{"formula": "V3Se2", "sg": "I4/mmm", "xc": "r2SCAN+rVV10", "ΔHf [eV atom⁻¹]": -0.6}
{"formula": "V2MoRe", "sg": "Fm-3m", "xc": "r²SCAN", "ΔHf [eV atom⁻¹]": -0.3}
{"formula": "VZrF6", "sg": "I4/mmm", "xc": "r²SCAN", "ΔHf [eV atom⁻¹]": -3.7}
{"formula": "fluorite-type titanium hydride", "expt.": "formation enthalpy -144.4 kJ/mol (powder, experimental value quoted from a compilation)", "xc": "AM05", "ΔHf [eV atom⁻¹]": -0.5}
{"formula": "Mg2MnCl6", "sg": "C2/m", "case": "spins ferromagnetic", "xc": "rev-vdW-DF2", "ΔHf [eV atom⁻¹]": -1.8}
{"formula": "Sn2GaCa2", "sg": "P4/mbm", "xc": "r²SCAN", "ΔHf [eV atom⁻¹]": -0.5}
{"formula": "La2I5Br", "sg": "Amm2", "xc": "SevenNet-l3i5+D3(BJ) (machine-learned potential)", "ΔHf [eV atom⁻¹]": -1.9}
{"formula": "Sc2PdZn16", "sg": "R3m", "xc": "r²SCAN", "ΔHf [eV atom⁻¹]": -0.3}
{"formula": "hexagonal Gd2O3", "sg": "P-3m1", "expt.": "Gd2O3 (phase not stated): formation enthalpy -1816 kJ/mol, or -3.7635 eV/atom (from heat of combustion of Gd metal)", "xc": "SevenNet-0 (machine-learned potential)", "ΔHf [eV atom⁻¹]": -3.5}
{"formula": "strontium peroxide (SrO2)", "sg": "I4/mmm", "expt.": "formation enthalpy -153.6 kcal/mol (298 K)", "xc": "r2SCAN+rVV10", "ΔHf [eV atom⁻¹]": -2.2}
{"formula": "Sn7Mn5", "sg": "I4mm", "xc": "r²SCAN", "ΔHf [eV atom⁻¹]": 0.0}
{"formula": "Li4BaPd2", "sg": "P42/mnm", "xc": "r²SCAN", "ΔHf [eV atom⁻¹]": -0.3}
{"formula": "Mg12RbCs2As9", "sg": "Cmmm", "xc": "GGA-PBEsol", "ΔHf [eV atom⁻¹]": -0.6}
{"formula": "Al2Hg2Te5", "sg": "C2", "xc": "r2SCAN+rVV10", "ΔHf [eV atom⁻¹]": -0.4}
{"formula": "TlAsBr4", "sg": "C2/c", "xc": "r2SCAN+rVV10", "ΔHf [eV atom⁻¹]": -0.6}
{"formula": "sulvanite Cu3NbS4", "sg": "P-43m", "xc": "r²SCAN", "ΔHf [eV atom⁻¹]": -0.7}
{"formula": "Rh2La2MgLiSi4", "sg": "C222", "xc": "GGA-PBEsol", "remark": "doubtful: it relaxed to a cell whose proportions differ from the given one's by over 8%", "ΔHf [eV atom⁻¹]": -0.8}
{"formula": "AgRb3Br2", "sg": "I4/mmm", "xc": "r²SCAN", "ΔHf [eV atom⁻¹]": -1.3}
{"formula": "AlCrV", "sg": "C2/m", "xc": "r²SCAN", "ΔHf [eV atom⁻¹]": -0.2}
{"formula": "V4Nb3", "sg": "I4/mmm", "xc": "PET-OMat-S (machine-learned potential)", "ΔHf [eV atom⁻¹]": 0.1}
{"formula": "AlGaSe2", "sg": "P-6m2", "xc": "PET-OMAD-S+D3(BJ) (machine-learned potential)", "ΔHf [eV atom⁻¹]": -0.6}
{"formula": "Ba3SSe2", "sg": "Immm", "xc": "PBEsol+D3(BJ)", "ΔHf [eV atom⁻¹]": -2.3}
{"formula": "CeAg3Te3", "sg": "R-3", "xc": "r2SCAN+rVV10", "ΔHf [eV atom⁻¹]": -0.7}
{"formula": "In4Ga3As4Sb3", "sg": "R3m", "xc": "r²SCAN", "ΔHf [eV atom⁻¹]": -0.3}